Calculated properties

Calculations on cubic SrLaMgZn (F-43m) with DFT (r2SCAN) yield a volume of 30.6 Å^3/atom.

Calculations on tetragonal La2Pd4Al3Sn (P-4m2) with DFT (r2SCAN) yield a volume of 20.4 Å^3/atom.

With r2SCAN+D4, we obtain for rhombohedral Ca2Mg3Cu (R-3m) a volume of 24.9 Å^3/atom.

Calculations on tetragonal Cs2PbH4 (I4/mmm) with vdW-DF2 yield a volume of 26.1 Å^3/atom.

With DFT (LDA), we obtain for hexagonal TiAs (P-6m2) (under biaxial strain of -2% in the (0001) plane) a volume of 16.2 Å^3/atom.

Calculations on AlB2-type WB2 (P6/mmm) with DFT-PBEsol yield a volume of 8.7 Å^3/atom. Experimentally, it has a volume of 8.03 Å³/atom (diffraction).

Calculations on cubic KBaP (F-43m) (under biaxial strain of -1.2% in the (110) plane) with hybrid DFT (HSE06) yield a volume of 36.5 Å^3/atom.

Calculations on rhombohedral BaNi3 (R-3m) (under biaxial strain of +3% in the (0001) plane) with MACE-MPA-0 (machine-learned potential) yield a volume of 21.2 Å^3/atom.

Calculations on trigonal YScCu2O4 (P-3m1) (under biaxial strain of -2.4% in the (0001) plane) with SevenNet-l3i5 (machine-learned potential) yield a volume of 13.9 Å^3/atom.

With DFT (r2SCAN), we obtain for a randomly substituted solid solution of Cu2ZrIn0.75Al0.25 (Fm-3m) a volume of 15.9 Å^3/atom.

Calculations on rhombohedral RbYTe2 (R3m) with SCAN yield a volume of 37.6 Å^3/atom.

With DFT (r2SCAN), we obtain for TiMoB3 (Cmcm) a volume of 9.2 Å^3/atom.

Calculations on cubic Sr3Rh4Ga4 (I-43m) with DFT (r2SCAN) yield a volume of 21.1 Å^3/atom.

Calculations on Co2SnGe2 (P-3m1) with PET-OMat-S (machine-learned potential) yield a volume of 15.7 Å^3/atom.

Calculations on chalcopyrite MgGeP2 (under 4.5 GPa) with DFT-PBEsol yield a volume of 20.8 Å^3/atom.

Calculations on tetragonal Y2Ni4GeP3 (P4mm) with DFT (r2SCAN) yield a volume of 14.4 Å^3/atom.

With r2SCAN+U, we obtain for orthorhombic CrMo2O6 (Pnnm) a volume of 10.9 Å^3/atom.

With r2SCAN+rVV10, we obtain for monoclinic Sb3AsTe6 (P21/m) a volume of 33.6 Å^3/atom.

With r2SCAN+U, we obtain for triclinic CuNi2AsO6 (P1) a volume of 9.6 Å^3/atom.

Calculations on rhombohedral HfNbSiN (R3m) with DFT-PBEsol yield a volume of 14.2 Å^3/atom.

With BEEF-vdW, we obtain for triclinic InGa3Bi4S4 (P1) a volume of 31.2 Å^3/atom.

Calculations on cubic TlUF6 (Fm-3m) with r2SCAN+U yield a volume of 28.8 Å^3/atom.

Calculations on trigonal Cd5HgS4Se2 (P3m1) with SevenNet-0 (machine-learned potential) yield a volume of 27.6 Å^3/atom.

Calculations on rhombohedral ZrTi3Te8 (R-3m) (uniaxial strain ε = -1% along [1-100]) with rVV10 yield a volume of 29.6 Å^3/atom.

Calculations on cubic Gd2RuGa6 (Fm-3m) with DFT (r2SCAN) yield a volume of 18.6 Å^3/atom.

Calculations on monoclinic C6HCl2N3O6 (C2) (under 1.5 GPa) with r2SCAN+D3(BJ) yield a volume of 12.3 Å^3/atom.

Calculations on cubic NaCa4B3N6 (Im-3m) with DFT (r2SCAN) yield a volume of 13.4 Å^3/atom.

With DFT (r2SCAN), we obtain for tetragonal HfTiRh6 (P4/mmm) a volume of 14.5 Å^3/atom.

Calculations on W2TaSi2C5 (P3m1) with hybrid DFT (HSE06) yield a volume of 12.0 Å^3/atom.

Calculations on hexagonal V4InAlC2 (P-6m2) with DFT (r2SCAN) yield a volume of 12.5 Å^3/atom.

With r2SCAN+rVV10, we obtain for AsSe2 (C2/m) a volume of 25.6 Å^3/atom.

With SevenNet-l3i5 (machine-learned potential), we obtain for orthorhombic HfZr2Au2NiAl3 (Amm2) a volume of 18.0 Å^3/atom.